Calculated properties

- Zr3B4C in R-3m: PBEsol, quasi-harmonic to first order, at constant pressure, with the electrons' part, if any heat capacity at constant pressure at 300 K by PBEsol 136.0 J/(mol K)
- LuIr2B2 in Fddd, #70: PBEsol, quasi-harmonic to first order, at constant pressure, with the electrons' part, if any heat capacity at constant pressure at 300 K by PBEsol 105.5 J/(mol K)
- Ti2Ni5Pt in Cmcm, #63: PBEsol, quasi-harmonic to first order, at constant pressure heat capacity at constant pressure at 300 K by PBEsol 188.8 J/(mol K)
- ErAlWO6 in P312, #149: PBEsol, quasi-harmonic to first order, at constant pressure heat capacity at constant pressure at 300 K by PBEsol 166.5 J/(mol K)
- TcSiP in C2/m, #12: PBEsol, quasi-harmonic to first order, at constant pressure heat capacity at constant pressure at 300 K by PBEsol 63.0 J/(mol K)
- La2SnTe3 in P42/nmc, #137: PBEsol, quasi-harmonic to first order, at constant pressure, with the electrons' part, if any heat capacity at constant pressure at 300 K by PBEsol 150.6 J/(mol K)
- LaOsSi3 in I4mm, #107: PBEsol, quasi-harmonic to first order, at constant pressure heat capacity at constant pressure at 300 K by PBEsol 114.5 J/(mol K)
- Ca2Pd2Pt2As3 in I-4m2, #119: PBEsol, quasi-harmonic to first order, at constant pressure heat capacity at constant pressure at 300 K by PBEsol 219.6 J/(mol K)
- CaPd2As2 in I4/mmm, #139: PBEsol, quasi-harmonic to first order, at constant pressure heat capacity at constant pressure at 300 K by PBEsol 125.0 J/(mol K); vs experiment: heat capacity 123 J/(mol K) (300 K, relaxation calorimetry)
- CaZrN2 in R-3m, #166: PBEsol, quasi-harmonic to first order, at constant pressure, with the electrons' part, if any heat capacity at constant pressure at 300 K by PBEsol 80.8 J/(mol K)
- rock-salt ZrB in Fm-3m, #225: PBEsol, quasi-harmonic to first order, at constant pressure heat capacity at constant pressure at 300 K by PBEsol 41.6 J/(mol K)
- Zr3NiO in Cmcm, #63: PBEsol, quasi-harmonic to first order, at constant pressure heat capacity at constant pressure at 300 K by PBEsol 117.0 J/(mol K)
- Hf3Si2 in P4/mbm: PBEsol, quasi-harmonic to first order, at constant pressure heat capacity at constant pressure at 300 K by PBEsol 117.0 J/(mol K)
- DyMg4CuAg4 in P4mm, #99: PBEsol, quasi-harmonic to first order, at constant pressure, with the electrons' part, if any heat capacity at constant pressure at 300 K by PBEsol 250 J/(mol K)
- Cd3BeS4 in I-42m, #121: PBEsol, quasi-harmonic to first order, at constant pressure, with the electrons' part, if any heat capacity at constant pressure at 300 K by PBEsol 177.6 J/(mol K)
- MgB2C2 in Pnnm, #58: PBEsol, quasi-harmonic to first order, at constant pressure, with the electrons' part, if any heat capacity at constant pressure at 300 K by PBEsol 64.5 J/(mol K)
- BaPt4Sb12 in Im-3: PBEsol, quasi-harmonic to first order, at constant pressure, with the electrons' part, if any heat capacity at constant pressure at 300 K by PBEsol 427 J/(mol K)
- MgPd6BBi in F-43m, #216: PBEsol, quasi-harmonic to first order, at constant pressure, with the electrons' part, if any heat capacity at constant pressure at 300 K by PBEsol 216.0 J/(mol K)
- filled skutterudite LaOs4Sb12: PBEsol, quasi-harmonic to first order, at constant pressure, with the electrons' part, if any heat capacity at constant pressure at 300 K by PBEsol 418 J/(mol K)
- Li2MnZr2Br12 in P-31m, #162: PBEsol, quasi-harmonic to first order, at constant pressure, with the electrons' part, if any heat capacity at constant pressure at 300 K by PBEsol 428 J/(mol K)
- Zr3Nb6Ge2C7 in R-3m: PBEsol, quasi-harmonic to first order, at constant pressure, with the electrons' part, if any heat capacity at constant pressure at 300 K by PBEsol 355 J/(mol K)
- ReRu in Pmma, #51: PBEsol, quasi-harmonic to first order, at constant pressure heat capacity at constant pressure at 300 K by PBEsol 48.4 J/(mol K)
- GaSi2As in P3m1, #156: PBEsol, quasi-harmonic to first order, at constant pressure, with the electrons' part, if any heat capacity at constant pressure at 300 K by PBEsol 87.2 J/(mol K)
- SrB3C3 in Pm-3n: PBEsol, quasi-harmonic to first order, at constant pressure, with the electrons' part, if any heat capacity at constant pressure at 300 K by PBEsol 100.8 J/(mol K)
- Cu2HgIn3 in Pmma, #51: PBEsol, quasi-harmonic to first order, at constant pressure, with the electrons' part, if any heat capacity at constant pressure at 300 K by PBEsol 152.4 J/(mol K)
- ZrTcSi in P-62m, #189: PBEsol, quasi-harmonic to first order, at constant pressure heat capacity at constant pressure at 300 K by PBEsol 67.2 J/(mol K)
- YB2C2 in Pbcn: PBEsol, quasi-harmonic to first order, at constant pressure, with the electrons' part, if any heat capacity at constant pressure at 300 K by PBEsol 69.5 J/(mol K)
- HoAuCd in P-62m, #189: PBEsol, quasi-harmonic to first order, at constant pressure, with the electrons' part, if any heat capacity at constant pressure at 300 K by PBEsol 76.2 J/(mol K)
- Li2AgBr3 in P-3m1, #164: PBEsol, quasi-harmonic to first order, at constant pressure, with the electrons' part, if any heat capacity at constant pressure at 300 K by PBEsol 156.0 J/(mol K)
- NbFeSb in F-43m: PBEsol, quasi-harmonic to first order, at constant pressure heat capacity at constant pressure at 300 K by PBEsol 69.3 J/(mol K)
- CsPaO3 in Pm-3m: PBEsol, quasi-harmonic to first order, at constant pressure heat capacity at constant pressure at 300 K by PBEsol 111.5 J/(mol K)
- GdScIr4 in F-43m, #216: PBEsol, quasi-harmonic to first order, at constant pressure heat capacity at constant pressure at 300 K by PBEsol 150.0 J/(mol K)